Computed values

Task: estimate the HSE06 + spin-orbit coupling result for tetragonal GeTe4Zn2 (I-42m).
Answer: Seebeck tensor component S_aa at 600 K without doping -29 μV/K, Seebeck tensor component S_aa at 900 K without doping -18 μV/K, intrinsic Seebeck coefficient along the c axis at 600 K 80 μV/K and intrinsic Seebeck coefficient along the c axis at 900 K 103 μV/K

Task: estimate the DFT-r2SCAN result for Fe6GaGe (P-6m2).
Answer: Ge 4s orbital occupancy per atom 1.5, normalized first moment of the occupied Ge 4s projected density of states about E_F -9.82 eV, Ge 4p orbital occupancy per atom 3.3 and normalized first moment of the occupied Ge 4p projected density of states about E_F -4.40 eV

Task: estimate the HSE06 + spin-orbit coupling result for electrons in AgAlSiSe4 (I-4).
Answer: maximum power factor per unit relaxation time (PF/τ) for Seebeck magnitudes ≥ 100 μV/K at 300 K 2.4 ×10¹⁰ W/(m K² s) and maximum power factor per unit relaxation time (PF/τ) for Seebeck magnitudes ≥ 100 μV/K at 600 K 16 ×10¹⁰ W/(m K² s)

Q: What does r2SCAN shifted to the HSE06 gap give for Ag2HfTeO6 (Fm-3m)?
A: The direct-transition absorption onset at α = 10 × 10⁴ cm⁻¹ is 5.07 eV, the 589 nm absorption coefficient due to k-conserving transitions is 0.00 per μm and the theoretical maximum power conversion efficiency of a 0.5 μm thick solar cell from direct absorption is 0.0 %.

Task: estimate the DFT-r2SCAN result for rhombohedral Pb3S3Te4Zn4 (R3m).
Answer: mean atomic volume 30.5 Å³/atom

Task: estimate the DFT-r2SCAN result for HfMgTi2P2 (I4mm).
Answer: ρ_calc 6.130 g cm⁻³, mean nearest-neighbor separation 2.620 Å, unit cell dimension a 3.765 Å, length of lattice vector c 13.78 Å and average distance from the P site to its 9 nearest neighbors 2.669 Å

Task: estimate the r2SCAN+rVV10 with HSE06 band edges result for a RbSmSe2 (10-14)/RbNdSe2 (10-14) heterostructure (remark: 4f levels left out).
Answer: valence band discontinuity ΔE_v (positive if higher in RbSmSe2) 0.196 eV and conduction band discontinuity ΔE_c (positive if higher in RbSmSe2) 0.199 eV

Task: estimate the DFT-HSE06 result for Sr on Pt's site in Sr8PtSi2O14 (C2) (remark: further charges may be stable).
Answer: acceptor ionization energy (0/1−) 0.85 eV, (0/1−) CTL below the CBM 3.18 eV, (1−/2−) CTL above the VBM 1.25 eV and (1−/2−) CTL below the CBM 2.78 eV

Task: estimate the PET-OMAD-S (machine-learned potential) result for hexagonal SeTi (P63/mmc) (uniaxial strain ∥ [0001]: +0.5%).
Answer: wavenumber of the lowest-lying optical phonon at the Brillouin zone centre (negative if imaginary) 175.8 cm^-1

Q: What does r2SCAN+rVV10 give for YAsOSe2 (P4/nmm)?
A: The average atomic basin volume of yttrium from Bader analysis is 13.3 Å^3, the average atomic basin volume of arsenic from Bader analysis is 18.8 Å^3, the average atomic basin volume of oxygen from Bader analysis is 12.2 Å^3 and the average atomic basin volume of selenium from Bader analysis is 28.8 Å^3.

Task: estimate the DFT-r2SCAN result for ScPd2In2 (R-3m).
Answer: absolute value of the nuclear quadrupole coupling constant of palladium 37.2 MHz, highest ν_NQR(Pd) 11.1 MHz, V_zz(In) -1.63 ×10²¹ V/m², EFG asymmetry parameter η at the In site 0.00, absolute value of the nuclear quadrupole coupling constant of indium 30.5 MHz and highest ν_NQR(In) 5.08 MHz

Task: estimate the DFT-r2SCAN result for tetragonal Au3Zn (I4/mmm).
Answer: mean atomic volume 16.7 Å³/atom
When Au3Zn (Cmce) is measured, the volume is 16.26 Å³/atom (diffraction).